First-principles data

With DFT-r2SCAN, we obtain for Mg5HfPt6 [Cmmm] a volume per atom of 16.0 A^3/atom. Calculations on AlCu intermetallic [P6/mmm] with r²SCAN+D4 yield a volume per atom of 14.7 A^3/atom. Experiment gives AlCu (C2/m) a volume of 14.03 Å³/atom (diffraction). Calculations on Zr3S2Se4 [P-3m1] (-2% biaxial strain in the (0001) plane) with HSE06+D3(BJ) yield a volume per atom of 22.2 A^3/atom. With DFT-HSE06, we obtain for CaCo₂Sn₂ intermetallic [I4/mmm] a volume per atom of 19.6 A^3/atom. With DFT-PBEsol, we obtain for thorium rhodium arsenide (ThRhAs) [P-42m] a volume per atom of 22.5 A^3/atom. Calculations on SrCa2GeO [P4/mmm] with DFT-r2SCAN yield a volume per atom of 22.5 A^3/atom. Calculations on In₃AsSb₂ [F222] with DFT-PBEsol yield a volume per atom of 25.2 A^3/atom. With DFT-PBEsol, we obtain for francium cesium scandium fluoride (Fr₂CsScF₆) [I4/m] a volume per atom of 22.0 A^3/atom. Calculations on Rb3Mg2PaO6 [C2/m] with DFT-r2SCAN yield a volume per atom of 15.3 A^3/atom. With DFT (LDA), we obtain for Heusler TiCu₂In a volume per atom of 14.2 A^3/atom. In experiments on it, the volume is 15.05 Å³/atom (diffraction). With DFT-PBEsol, we obtain for FePtPdNi intermetallic [Pmm2] a volume per atom of 13.1 A^3/atom. With r²SCAN+rVV10, we obtain for Nb₂PtSe₄S₂ [C2/m] a volume per atom of 21.2 A^3/atom. Calculations on Ca2TmTaO6 [P21/c] with DFT-r2SCAN yield a volume per atom of 12.8 A^3/atom. Calculations on ordered ZnSn₀.₅Si₀.₅N₂ [I-4] with r²SCAN+rVV10 yield a volume per atom of 11.7 A^3/atom. With DFT-r2SCAN, we obtain for sodium manganese tin telluride (Na₂MnSnTe₄) [P-4] (remark: doubtful: it relaxed to a cell whose proportions differ from the given one's by over 8%) a volume per atom of 36.9 A^3/atom. With DFT-r2SCAN, we obtain for Rb [Fddd] a volume per atom of 97.3 A^3/atom. Experiment gives Rb (Im-3m) a volume of 88.23 Å³/atom (77 K, diffraction). With r²SCAN+rVV10, we obtain for ordered Mg₀.₅Cd₀.₅Te₀.₇₅Se₀.₂₅ [C2] a volume per atom of 32.1 A^3/atom. With DFT-PBEsol, we obtain for Cd₃BiBr₂Cl [Pm] a volume per atom of 37.8 A^3/atom. With DFT-PBEsol, we obtain for Sr2Cu3O5 [Cmmm] (-2% biaxial strain in the (010) plane) a volume per atom of 12.6 A^3/atom. With DFT-r2SCAN, we obtain for Y₃Si₅ON₉ [Pbcm] a volume per atom of 11.9 A^3/atom. Experimentally, it has a volume of 11.82 Å³/atom (150 K, diffraction). Calculations on rubidium lithium titanium fluoride (Rb₂LiTiF₆) [Immm] with r²SCAN+U yield a volume per atom of 14.1 A^3/atom. Calculations on ScMg₂ intermetallic [I4₁/amd] with DFT-r2SCAN yield a volume per atom of 23.2 A^3/atom. Calculations on uranium iridium carbide (U₂IrC₂) [I4/mmm] with DFT-r2SCAN yield a volume per atom of 15.3 A^3/atom. In the lab, it shows a volume of 15.12 Å³/atom (diffraction). With rSCAN, we obtain for rubidium sodium hydride (RbNa₂H₃) [Immm] a volume per atom of 18.2 A^3/atom.